Q: What does DFT (r2SCAN) give for copper arsenide (Cu6As) in R-3m, no. 166?
A: The reflectance (450 nm) is 57 %, the reflectance (550 nm) is 59 %, the reflectance (633 nm) is 58 % and the reflectance (650 nm) is 58 %.

Q: What does r2SCANh give for barium lutetium bismuth oxide (Ba12Lu5Bi9O42) in I4/m, no. 87?
A: The calculated least direct gap is 0.86 eV, the density is 7.96 g/cm³ and the energy above competing phases is 38 meV/atom.

Q: What does DFT (r2SCAN) give for Rb2B4O5(OH)4·H2O in P-1?
A: The distance to the next valence band is 0.00 eV.

Task: estimate the DFT (r2SCAN) result for yttrium hafnium tin nitride (Y2Hf2Sn2N) in I4/mmm, no. 139.
Answer: plasma frequency 2.77 eV, rms Fermi velocity 3.12 ×10⁵ m/s, resistivity times mean free path 21.0 ×10⁻¹⁶ Ω m², lowest plasma frequency 2.56 eV, highest plasma frequency 3.15 eV and resistivity times mean free path along best axis 17.1 ×10⁻¹⁶ Ω m²

Task: estimate the r2SCAN with HSE06 band edges result for Si(001) with a MoSi2 overlayer, with Au segregated at the interface (remark: this method failed its lab check).
Answer: electron barrier 0.85 eV and hole barrier 0.27 eV

Task: estimate the r2SCAN+U result for BaCa2CuF8 in P-1.
Answer: mean Bader charge (Ba) 1.72 e, mean Bader charge (Ca) 1.70 e, mean Bader charge (Cu) 1.40 e and mean Bader charge (F) -0.81 e

Task: estimate the r2SCAN+rVV10 result for chalcopyrite copper gallium ditelluride.
Answer: bulk modulus 58 GPa
Experimentally, it has a bulk modulus of 44 GPa (chalcopyrite).

Q: What does r2SCAN+rVV10 give for cadmium platinum chloride (CdPtCl6) in P-31c, no. 163 (temp. 300 K)?
A: The frequency below which heat is carried (50%) is 27 cm-1 and the frequency below which heat is carried (90%) is 60 cm-1.

Q: What does DFT (PBEsol) give for CaBi2S3O in Cm (remark: without LO-TO splitting)?
A: The top optical phonon is 356 cm-1.

Task: estimate the DFT (r2SCAN) result for a random alloy of Mg0.733Pt0.267S in Fm-3m (remark: The cell didn't keep the structure that is given, since its atoms lie 0.33 Å (rms) from their sites, so its values are those of a distorted form).
Answer: mean lengths of the given structures bonds (Mg–S) 2.67 Å and mean lengths of the given structures bonds (Pt–S) 2.60 Å

Q: What does hybrid DFT (HSE06) give for silver palladium oxide (AgPd3O6) in Cmmm, no. 65?
A: The calculated gap of one spin is 1.01 eV.

Q: What does DFT (r2SCAN) give for Ta5Nb in Cmmm?
A: The reflectance (450 nm) is 43 %, the reflectance (550 nm) is 37 %, the reflectance (633 nm) is 52 % and the reflectance (650 nm) is 58 %.

Q: What does hybrid DFT (HSE06) give for CsCl-type ScPt?
A: The energy of formation is -1.3 eV/atom.
In experiments on it, the formation enthalpy is -1.086 eV/atom.

Task: estimate the r2SCAN+rVV10 result for CuInSe2 in P-4m2.
Answer: elastic constant (C11) 104 GPa, elastic constant (C12) 35.9 GPa, elastic constant (C13) 55.7 GPa, elastic constant (C33) 82.9 GPa, elastic constant (C44) 31.6 GPa and elastic constant (C66) 13.1 GPa

Task: estimate the r2SCAN+rVV10 result for Bi4Ge3O12(100) with a ZrSiSe(001) overlayer.
Answer: shortest distance across 2.00 Å and interface dipole 0.334 eV

Task: estimate the r2SCAN+rVV10 with HSE06 band edges result for N(O) in iodyl disulfate in P2_1/c, no. 14 (4e Wyckoff site, (x, y, z) = (0.25, 0.22, 0.81)).
Answer: zero phonon line (electron capture at charge 0) 2.30 eV, relaxation energy (electron capture at charge 0) 1.47 eV, mean phonon energy (electron capture at charge 0) 80 meV, lower bound on the Huang Rhys factor (electron capture at charge 0) 18.5 and classical barrier to nonradiative capture (electron capture at charge 0) 0.12 eV